{"formula": "Ir-Pd-Zn compound Ir2PdZn9", "sg": "P4/mmm, no. 123", "xc": "r2SCAN", "remark": "metallic, and in good metals electrons carry most of the heat", "bulk over shear modulus": 2.89, "longitudinal sound speed [km/s]": 4.52, "transverse sound speed [km/s]": 2.20, "mean sound speed [km/s]": 2.47, "Debye temperature [K]": 308, "minimum lattice thermal conductivity [W/(m K)]": 0.87}
{"formula": "Ca5In2As6", "sg": "Pbam", "xc": "r2SCAN with spin–orbit coupling", "valence spin splitting [meV]": 0.00, "valence spin splitting coefficient α [eV Å]": 0.00, "conduction spin splitting [meV]": 0.00, "conduction spin splitting coefficient α [eV Å]": 0.00}
{"formula": "Sc-Mo compound Sc2Mo", "sg": "P4/nmm, no. 129", "xc": "r2SCAN", "electrons outside the atoms per formula unit": 0.32}
{"formula": "tetragonal YPO4", "xc": "r2SCAN+rVV10", "calculated band gap [eV]": 6.60, "experiment": "optical gap 8.55 eV (powder, 7 K, exciton peak in VUV luminescence excitation spectrum)"}
{"formula": "Y8SiAs3Te4", "sg": "R-3m, no. 166", "xc": "r2SCAN+rVV10", "mean Bader basin volume (Y) [Å³]": 16.3, "mean Bader basin volume (Si) [Å³]": 34.9, "mean Bader basin volume (As) [Å³]": 34.2, "mean Bader basin volume (Te) [Å³]": 40.0}
{"formula": "BaCaAl4", "sg": "P-3m1", "xc": "r2SCAN", "field gradient Vzz (Ba) [×10²¹ V/m²]": -1.69, "field gradient's asymmetry (Ba)": 0.00, "quadrupole coupling size (Ba) [MHz]": 9.65, "highest NQR line (Ba) [MHz]": 4.82, "field gradient Vzz (Ca) [×10²¹ V/m²]": 0.44, "field gradient's asymmetry (Ca)": 0.00}
{"formula": "orthopyroxene-type MnGeO3", "xc": "BLYP", "longitudinal speed of sound [km/s]": 4.42, "transverse speed of sound [km/s]": 2.64, "Debye temperature [K]": 366, "experiment": "Debye temperature 230 K (orthopyroxene (enstatite type), calorimetric, from heat capacity between 15.6 and 29 K); MnGeO3 (ilmenite structure, R-3): longitudinal speed of sound 6.96 km/s (polycrystal), transverse speed of sound 3.61 km/s (polycrystal)"}
{"formula": "Sr2Co2N3 (strontium cobalt nitride)", "sg": "P-4m2, no. 115", "xc": "r2SCAN", "density [g/cm³]": 5.20, "cohesive energy [eV/atom]": 4.38, "states at Fermi level [per eV per atom]": 0.242}
{"formula": "P-AuBr", "case": "free carriers (electrons)", "xc": "HSE06 with spin–orbit coupling", "highest power factor over relaxation time (with a coefficient of at least 100 microvolt per K, 300 K) [×10¹⁰ W/(m K² s)]": 14}
{"formula": "CaF2 (111)/SbI3 (0001)", "xc": "r2SCAN+rVV10", "work of separation [J/m²]": 0.21, "shortest distance across [Å]": 3.21, "interface dipole [eV]": 0.08}
{"formula": "Zr-Pd-Cu-In compound ZrPdCuIn", "sg": "F-43m, no. 216", "xc": "r2SCAN", "density of states within about 0.4 eV of the Fermi level [states/eV per atom]": 0.403}
{"formula": "beta-B6O", "xc": "r2SCAN", "electron Frohlich coupling": 0.125, "electron polaron binding [meV]": 15, "electron polaron mass [m_e]": 0.36, "hole Frohlich coupling": 0.183, "hole polaron binding [meV]": 23, "hole polaron mass [m_e]": 0.64}
{"formula": "HfGa3/AlGaN2 (0001) contact", "xc": "r2SCAN", "interface energy [J/m²]": 1.05}
{"formula": "TiAuB (titanium gold boride)", "sg": "Cmcm, no. 63", "xc": "r2SCAN", "resistivity times mean free path along worst axis [×10⁻¹⁶ Ω m²]": 38.5}
{"formula": "Ta-Ru-Pt compound TaRuPt2", "sg": "I4/mmm, no. 139", "xc": "r2SCAN", "plasma frequency [eV]": 3.66, "rms Fermi velocity [×10⁵ m/s]": 4.23, "resistivity times mean free path [×10⁻¹⁶ Ω m²]": 17.9, "lowest plasma frequency [eV]": 3.24, "highest plasma frequency [eV]": 4.37, "resistivity times mean free path along best axis [×10⁻¹⁶ Ω m²]": 13.1}
{"formula": "Ag2IrO4 (silver iridium oxide)", "sg": "C2/m, no. 12", "xc": "r2SCAN", "bulk modulus [GPa]": 116}
{"formula": "Co-Rh-Zn-Sn compound CoRhZnSn", "sg": "F-43m, no. 216", "xc": "r2SCAN", "volume [Å³ per atom]": 14.4}
{"formula": "In (101)/Tb2O2Te (101)", "xc": "r2SCAN+rVV10", "remark": "this method failed a lab check: work of separation", "work of separation [J/m²]": 0.76}
{"formula": "μ-Ta6Fe7", "xc": "r2SCAN", "elastic constant (C11) [GPa]": 351, "elastic constant (C12) [GPa]": 120, "elastic constant (C13) [GPa]": 110, "elastic constant (C33) [GPa]": 350, "elastic constant (C44) [GPa]": 84.0, "elastic constant (C14) [GPa]": 7.1}
{"formula": "Cs2LiSnBr5 (cesium lithium tin bromide)", "sg": "Cmc21, no. 36", "case": "Mössbauer hyperfine parameters of 119Sn", "xc": "r2SCAN+rVV10", "isomer shift against CaSnO3 or SnO2 (Sn) [mm/s]": 4.21, "quadrupole splitting (Sn) [mm/s]": 0.59, "field gradient Vzz (Sn) [×10²¹ V/m²]": -6.95, "field gradient's asymmetry (Sn)": 0.43}
{"formula": "HgSc(CO3)2", "sg": "P-1", "xc": "r2SCAN", "elastic constant (C11) [GPa]": 194, "elastic constant (C12) [GPa]": 65.8, "elastic constant (C13) [GPa]": 66.3, "elastic constant (C22) [GPa]": 206, "elastic constant (C23) [GPa]": 36.1, "elastic constant (C33) [GPa]": 83.6}
{"formula": "Ta2Cr2C3 (tantalum chromium carbide)", "sg": "C2/m, no. 12", "xc": "r2SCAN", "lowest plasma frequency of any direction [eV]": 1.83, "highest plasma frequency of any direction [eV]": 2.77, "plasma frequency along a [eV]": 2.57, "plasma frequency along b [eV]": 2.77, "plasma frequency along c [eV]": 1.90, "root-mean-square Fermi velocity [10⁵ m/s]": 2.76}
{"formula": "W-Cr-Ir compound WCrIr2", "sg": "Pmm2, no. 25", "xc": "r2SCAN", "remark": "metallic, and in good metals electrons carry most of the heat", "bulk over shear modulus": 1.80, "longitudinal sound speed [km/s]": 5.34, "transverse sound speed [km/s]": 3.02, "mean sound speed [km/s]": 3.35, "Debye temperature [K]": 411, "minimum lattice thermal conductivity [W/(m K)]": 1.1}
{"formula": "a-Ta0.51Si0.31Ti0.1Ga0.08O2.215", "xc": "r2SCAN", "remark": "a learned potential made the glass", "static dielectric constant": 11.838}
{"formula": "Ca2Sn2SbP", "sg": "P4mm", "xc": "r2SCAN", "volume [Å³ per atom]": 28.8}
{"formula": "Cm(NO3)(SO4)·3H2O", "sg": "P21/m, no. 11", "xc": "HSE06", "calculated least direct gap [eV]": 5.13, "calculated band gap with spin-orbit coupling [eV]": 4.37}
{"formula": "melilite-type K2CoV2O7", "xc": "r2SCAN+U", "field gradient Vzz (K) [×10²¹ V/m²]": -1.12, "field gradient's asymmetry (K)": 0.32, "quadrupole coupling size (K) [MHz]": 1.63, "highest NQR line (K) [MHz]": 0.829, "field gradient Vzz (Co) [×10²¹ V/m²]": 5.47, "field gradient's asymmetry (Co)": 0.00}
{"formula": "half-Heusler LiAlGe", "case": "Mg replacing Li", "xc": "r2SCAN with HSE06 band edges", "transition level above valence band (+1/0) [eV]": 0.40, "transition level below conduction band (+1/0) [eV]": 0.01}
{"formula": "Na5TlBr6 (sodium thallium bromide)", "sg": "C2/m, no. 12", "xc": "r2SCAN+rVV10", "mean electron effective mass [electron masses]": 0.73}
{"formula": "V4O3F9", "sg": "P1, no. 1", "xc": "r2SCAN+U", "calculated least direct gap [eV]": 1.55}
{"formula": "Ca-Mg-In compound Ca3Mg2In4", "sg": "C2/m, no. 12", "xc": "r2SCAN", "absorption of a small sphere in water (400 to 700 nm) [μm²/μm³]": 17, "absorption of a small sphere in water (700 to 1350 nm) [μm²/μm³]": 3.1}
{"formula": "Cr3Ge (chromium germanide)", "sg": "Pm-3n, no. 223", "xc": "LDA", "lowest optical phonon at the zone centre (negative if imaginary) [cm⁻¹]": 164.6}